dreyerite (bismuth vanadate)
functional: HSE06
cell length a: 7.311 angstrom
unit-cell parameter c: 6.419 angstrom
density ρ: 6.270 g/cm^3
average nearest-neighbor distance: 1.820 angstrom
average distance from V to its 4 nearest neighbors: 1.705 angstrom
measured: a = 7.307, c = 6.466 Å, density = 6.25 g/cm³ (dreyerite, X-ray)

SnPt$_{4}$Se$_{10}$ [P-3m1], $\mathrm{Ga_{Sn}}$ defect, substituted fraction x = 1/4
functional: r2SCAN+D3(BJ)
cell length a: 3.748 angstrom
unit-cell parameter c: 26.47 angstrom
⟨d⟩ from the doped site to its 6 NNs: 2.605 angstrom
atomic volume change ΔΩ/Ω$_{0}$: -2.582 %